First-principles data

With Meep, on r2SCAN, we obtain for YOsGe (space group Pnma) a contrast of the mask's dense lines of 96.0 % and a mask's difference in best focus between two pitches of 6.0 nm.

With r²SCAN, we obtain for Ti2Rh2SbAs (space group Pm) an electron density of states mass of 1.1 m_e, an effective density of conduction states at 300 K of 2.8e+19 per cm³, a distance to the next conduction band of 0.02 eV, a hole mass of 0.89 m_e, a hole density of states mass of 2.4 m_e and an effective density of valence states at 300 K of 9.2e+19 per cm³.

With r²SCAN, we obtain for HfTi2Ir (space group Immm) a shear modulus of 71.1 GPa, a Young's modulus of 185 GPa, a Poisson ratio of 0.30, a density of 11.3 g/cm³, a hydrostatic bulk modulus of 155 GPa and a universal anisotropy index of 0.36.

With r2SCAN with HSE06 band edges, we obtain for P on the Zn site (P_Zn) in chalcopyrite ZnSiP2 (space group I-42d) a transition level above valence band (0/-1) of 1.59 eV and a transition level below conduction band (0/-1) of 0.40 eV.

Measurements on AgSbO3 (Fd-3m) find a band gap of 2.3 eV (powder, spectroscopic ellipsometry). With r²SCAN, we obtain for AgSbO3 (space group C2/m) a calculated smallest direct gap of 0.568 eV.

When MnSn2 (I4/mcm) is measured, the volume is 19.94 Å³/atom (157 K, diffraction). With LDA, we obtain for MnSn2 (space group P4/mmm) (remark: not the ground state) a volume of 21.1 Å³/atom.

Calculations on HfPt2Se3Te3 (space group P3m1) with r2SCAN+D3(BJ) yield a density of states within about 0.2 eV of the Fermi level of 0.222 states/eV per atom, a shear modulus (Hill average) of 27.55 GPa, a Young's modulus (Hill average) of 67.36 GPa, an elastic constant C11 of 133.3 GPa, an elastic constant C12 of 36.01 GPa and an elastic constant C13 of 21.64 GPa.

Calculations on Na2SO4-V with HSE06+D3 yield a calculated band gap of 7.29 eV.